{"compound": "SnSiO4", "space_group": "I-4", "method": "DSH", "calculated smallest direct gap [eV]": 8.043}
{"compound": "TiNa2F6", "space_group": "P-31m", "system": "in the Na2ZrF6 lattice", "method": "r²SCAN", "calculated smallest direct gap [eV]": 5.384}
{"compound": "NbSc2KO6", "space_group": "C2/m", "method": "PBEsol", "calculated smallest direct gap [eV]": 3.287}
{"compound": "AlGa2Te3", "space_group": "C2/m", "system": "uniaxial strain ∥ [010]: -1.2%", "method": "HSE06+D3(BJ)", "calculated smallest direct gap [eV]": 2.052}
{"compound": "SnCdGe2O6", "space_group": "R3", "system": "in the MgSnGe2O6 lattice", "method": "HSE06", "calculated smallest direct gap [eV]": 2.986}
{"compound": "LaHBrI", "space_group": "R3m", "system": "in the LaFBrI lattice", "method": "LAK", "calculated smallest direct gap [eV]": 3.962}
{"compound": "rhombohedral KNbO3", "space_group": "R3m", "system": "+0.5% biaxial strain in the (10-10) plane", "method": "HSE06", "calculated smallest direct gap [eV]": 4.579}
{"compound": "AgRbBr2", "space_group": "R-3m", "system": "in the RbKBr2 lattice", "method": "PBEsol", "calculated smallest direct gap [eV]": 1.928}
{"compound": "Ga2TeS", "space_group": "R3m", "system": "at 1 GPa", "method": "MN12-SX", "calculated smallest direct gap [eV]": 1.329}
{"compound": "ZrHf2S6", "space_group": "Cm", "system": "uniaxial strain ∥ [100]: +2%", "method": "r2SCAN0", "calculated smallest direct gap [eV]": 2.814, "energy relative to the unstrained cell [meV/atom]": 2.734, "uniaxial stress, positive in tension [GPa]": 1.956}
{"compound": "Ga2Te5", "space_group": "I4/m", "system": "+0.75% uniaxial strain along [100]", "method": "HSE12", "calculated smallest direct gap [eV]": 1.938, "energy relative to the unstrained cell [meV/atom]": 0.220, "uniaxial stress, positive in tension [GPa]": 0.277, "experiment": "Ga2Te5 (I4/m): smallest direct gap = 1.36 eV (film, optical absorption corrected for scattering)"}
{"compound": "BiTaNa2O6", "space_group": "R3", "method": "HSE06", "calculated smallest direct gap [eV]": 3.076}
{"compound": "Ga3Se2S", "space_group": "P3m1", "system": "at 3 GPa", "method": "HSE06+D3(BJ)", "calculated smallest direct gap [eV]": 2.144}
{"compound": "Cu2SiTe3", "space_group": "Cmc21", "method": "GW (G0W0 from r2SCAN)", "calculated smallest direct gap [eV]": 1.189}
{"compound": "Pd2La2O7", "space_group": "Fd-3m", "system": "in the La2Ni2O7 lattice", "method": "HISS", "calculated smallest direct gap [eV]": 3.627}
{"compound": "RhAgRb2F6", "space_group": "Fm-3m", "system": "in the Cs2AgRhF6 lattice", "method": "rev-vdW-DF2", "calculated smallest direct gap [eV]": 1.251}